Calculated properties

When orthorhombic RuCaSi (space group Pnma) is calculated with r2SCAN, the magnetic moment is 0.00 μB per atom.
We ran PBEsol on tetragonal CsO$_{2}$ (+3% isotropic strain within the (110) plane) and found that its calculated band gap is 0.00 eV.
When orthorhombic AlInSiS$_{4}$ (space group I222) is calculated with r2SCAN, the density is 2.74 g/cm³, the energy above competing phases is 14 meV/atom and the cohesive energy is 4.10 eV/atom.
We ran PBEsol on orthorhombic Al$_{4}$MoTi (space group Amm2) (+1% isotropic strain within the (010) plane) and found that its calculated band gap is 0.00 eV.
When MoSe$_{2}$–MoS$_{2}$ alloy (30% MoS$_{2}$) doped with Nb to 10^19.5 cm⁻³, grown at 900 °C, anion share 1 and a hydrogen partial pressure of 10^−4 bar, with a post-growth anneal at 550 °C is calculated with VASP (PBEsol with hybrid band edges) (remark: hydrogen from H2 or its compound with the anion, whichever gives it the lower chemical potential), the log10 of the holes per cm³ is 18.45, the acceptor level is 0.156 eV and the supersaturation is -0.419 eV.
When tetragonal Co$_{4}$FeMnTi$_{2}$ (space group P4mm) is calculated with r2SCAN, the formation energy is -0.32 eV per atom.
When ThFeGe (space group I41md) is calculated with r2SCAN, the largest atomic moment is 2.45 μB, the magnetisation is 0.00 T, the size of the spin polarisation at Fermi level is 0.0 % and the lead of parallel spins over the best other order is -36 meV per magnetic atom.
We ran PBE on cubic Al$_{2}$RuLi (space group Fm-3m) and found that its density is 4.91 g/cm³, its energy above competing phases is 36 meV/atom, its cohesive energy is 4.29 eV/atom and its states at Fermi level is 0.39 per eV per atom.
When monoclinic AlCaF$_{5}$ (space group P2$_{1}$/m) is calculated with r2SCAN, the volume is 13.4 Å³ per atom. Experimentally, AlCaF5 (C2/c) has a volume of 13.09 Å³/atom (diffraction).
We ran PBEsol on a neutral germanium-on-palladium antisite ($\mathrm{Ge_{Pd}}$) in MnP-type PdGe (in the germanium-rich limit, using a cell of 32 atoms) and found that its formation energy is 1.36 eV.
We ran r2SCAN on rhombohedral TiAl$_{2}$PbO$_{6}$ (space group R32) and found that its hole mass (harmonic mean over directions) is 1.671 m_e.
We ran r2SCAN+U+rVV10 on tetragonal MoMnO$_{4}$ (space group I4$_{1}$/a) and found that its largest atomic moment is 4.36 μB, its magnetisation is 0.00 T and its lead of parallel spins over the best other order is -3 meV per magnetic atom.